DFT results

Pb4SnTeS4 (R3m) was studied in r²SCAN+rVV10, where its V/N equals 27.2 Å³ per atom.

zinc-blende boron antimonide was studied in DFT-PBE, where its V/N equals 18.3 Å³ per atom.

Ni4HgB4 (Pmmn) was studied in DFT-r2SCAN, where its V/N equals 9.5 Å³ per atom.

Within DFT-r2SCAN, LaNi2Be2 (I4/mmm) is found to have a V/N of 14.5 Å³ per atom.

CaInAlS4 (I-4) was studied in DFT-r2SCAN, where its V/N equals 23.9 Å³ per atom.

Within r²SCAN+rVV10, hexagonal La4In4TeI (P-6m2, #187) is found to have a V/N of 32.0 Å³ per atom.

As measured, unstrained SiO2 (P3121) has a volume of 12.56 Å³/atom (diffraction). Within non-SCC DFTB (tight binding), β-cristobalite silica (I-42d, #122) (-1.5% biaxial strain in the (001) plane) is found to have a V/N of 13.7 Å³ per atom.

cubic K4ICl3 (Pm-3m, #221) was studied in PET-OMAD-S (machine-learned potential), where its V/N equals 34.3 Å³ per atom.